Simulation summary

Calculations on CaMgSi (No. 129) with PET-OMAD-S (machine-learned potential) yield a lowest optical-branch frequency at the BZ center (negative for an imaginary mode) of 141.0 cm^-1.
With EAM (force field), we obtain for D022 TiAl3 (I4/mmm) (at 9 GPa) (remark: doubtful: it relaxed to a cell whose proportions differ from the given one's by over 8%) a lowest optical-branch frequency at the BZ center (negative for an imaginary mode) of 246.8 cm^-1.
Calculations on VGa2 (No. 191) with r²SCAN yield a lowest optical-branch frequency at the BZ center (negative for an imaginary mode) of 63.64 cm^-1.
Calculations on TaRuSb (F-43m) with LDA yield a lowest optical-branch frequency at the BZ center (negative for an imaginary mode) of 165.4 cm^-1.
With SevenNet-l3i5 (machine-learned potential), we obtain for La2FeAlO6 (No. 148) a lowest optical-branch frequency at the BZ center (negative for an imaginary mode) of 39.76 cm^-1.
With GGA-PBEsol, we obtain for wurtzite GaN (P63mc) (-1.6% biaxial strain in the (11-20) plane) a lowest optical-branch frequency at the BZ center (negative for an imaginary mode) of 133.7 cm^-1, a one-third of the trace of the high-frequency dielectric tensor of 5.741 and a static refractive index n(0) averaged over directions of 2.396. In the lab, unstrained GaN (P63mc) shows an electronic permittivity of 5.35. In the lab, unstrained GaN (wurtzite, P63mc) shows a refractive index of 2.5 (298 K, near band gap energy).
Calculations on L12 PdCu3 (+1.6% (001) biaxial strain, out-of-plane dimension fixed) with CHGNet 0.3.0 (machine-learned potential) yield a lowest optical-branch frequency at the BZ center (negative for an imaginary mode) of 95.92 cm^-1.
Calculations on PbSb2O6 (No. 162) with GGA-PBEsol yield a lowest optical-branch frequency at the BZ center (negative for an imaginary mode) of 75.97 cm^-1.
With PET-OMat-S (machine-learned potential), we obtain for Ti2MoCu3 (No. 156) a lowest optical-branch frequency at the BZ center (negative for an imaginary mode) of -64.26 cm^-1.
Calculations on WMoIrPt (No. 25) with GGA-PBEsol yield a lowest optical-branch frequency at the BZ center (negative for an imaginary mode) of 108.3 cm^-1, an electron-phonon coupling constant λ of 0.300 and an electron mean free path at 300 K of 9.259 nm.
Calculations on HfTiCN (No. 123) with GGA-PBEsol yield a lowest optical-branch frequency at the BZ center (negative for an imaginary mode) of 226.8 cm^-1, a phonon contribution to the basal-plane electrical resistivity at 300 K of 14.72 μΩ cm, a c-axis ρe-ph at 300 K of 14.89 μΩ cm, an electron-phonon coupling constant λ of 0.486 and an electron mean free path at 300 K of 7.371 nm.
With MACE-MPA-0 (machine-learned potential), we obtain for ScGa4BN6 (P3m1) a lowest optical-branch frequency at the BZ center (negative for an imaginary mode) of -92.24 cm^-1.
Calculations on MoSi2C3 (No. 156) with GGA-PBEsol yield a lowest optical-branch frequency at the BZ center (negative for an imaginary mode) of 119.5 cm^-1.
Calculations on alpha-GeTe (R3m) (+2% biaxial strain in the (11-20) plane) with GGA-PBEsol yield a lowest optical-branch frequency at the BZ center (negative for an imaginary mode) of 78.87 cm^-1.
Calculations on B2 PdCu (+2.4% (001) biaxial strain, out-of-plane dimension fixed) with GGA-PBEsol yield a lowest optical-branch frequency at the BZ center (negative for an imaginary mode) of 196.5 cm^-1, a phonon contribution to the basal-plane electrical resistivity at 300 K of 5.114 μΩ cm, a c-axis ρe-ph at 300 K of 5.016 μΩ cm, an electron-phonon coupling constant λ of 0.119 and an electron mean free path at 300 K of 25.86 nm. In experiments on unstrained PdCu (Pm-3m), the resistivity is 5.48 μΩ cm (polycrystal, 295 K, resistometry).
Calculations on RuW2MoC4 (Pmm2) with r²SCAN yield a lowest optical-branch frequency at the BZ center (negative for an imaginary mode) of 161.8 cm^-1.
With PET-MAD-S 1.6 (machine-learned potential), we obtain for Cu2RhPt (No. 99) a lowest optical-branch frequency at the BZ center (negative for an imaginary mode) of 103.8 cm^-1.
With RPBE, we obtain for SnSi3 (No. 160) (-1.5% uniaxial strain parallel to [0001]) a lowest optical-branch frequency at the BZ center (negative for an imaginary mode) of 77.45 cm^-1.
With GGA-PBEsol, we obtain for La2O2Se (P-3m1) a lowest optical-branch frequency at the BZ center (negative for an imaginary mode) of 104.6 cm^-1, an isotropic average of the lattice thermal conductivity tensor at 300 K of 10.43 W/mK, a lattice thermal conductivity perpendicular to the c axis at 300 K of 11.05 W/mK, a lattice thermal conductivity κL along c at 300 K of 9.175 W/mK and an average κL at 300 K (isotopically pure) of 10.64 W/mK.
Calculations on Mg2FeBr6 (Fm-3m) with SevenNet-0 (machine-learned potential) yield a lowest optical-branch frequency at the BZ center (negative for an imaginary mode) of -145.1 cm^-1.
Calculations on CaF2 (No. 225) (+1.5% uniaxial strain parallel to [001]) with GGA-PBEsol yield a lowest optical-branch frequency at the BZ center (negative for an imaginary mode) of 248.1 cm^-1, an isotropic average of the lattice thermal conductivity tensor at 300 K of 8.694 W/mK, a lattice thermal conductivity perpendicular to the c axis at 300 K of 8.622 W/mK, a lattice thermal conductivity κL along c at 300 K of 8.838 W/mK and an average κL at 300 K (isotopically pure) of 8.733 W/mK. Measurements on unstrained CaF2 (Fm-3m) find a thermal conductivity of 9.7 W/(m K) (Kodak Irtran 3) and a thermal conductivity of 9.71 W/(m K) (298 K). Measurements on unstrained CaF2 (fluorite, Fm-3m) find a thermal conductivity of 9.7 W/(m K) (300 K).
Calculations on half-Heusler ScNiSb (F-43m) (-1.2% uniaxial strain along [001]) with GGA-PBEsol yield a lowest optical-branch frequency at the BZ center (negative for an imaginary mode) of 205.5 cm^-1, an isotropic average of the lattice thermal conductivity tensor at 300 K of 15.49 W/mK, a lattice thermal conductivity perpendicular to the c axis at 300 K of 15.27 W/mK, a lattice thermal conductivity κL along c at 300 K of 15.94 W/mK and an average κL at 300 K (isotopically pure) of 16.00 W/mK. As measured, unstrained ScNiSb (F-43m) has a thermal conductivity of 8.1 W/(m K) (295 K, measured total).
Calculations on RhAl3 (No. 221) with r²SCAN yield a lowest optical-branch frequency at the BZ center (negative for an imaginary mode) of 146.9 cm^-1, an electron-phonon coupling constant λ of 0.300 and an electron mean free path at 300 K of 12.25 nm.
With SevenNet-l3i5 (machine-learned potential), we obtain for TiAl (No. 164) a lowest optical-branch frequency at the BZ center (negative for an imaginary mode) of 78.69 cm^-1.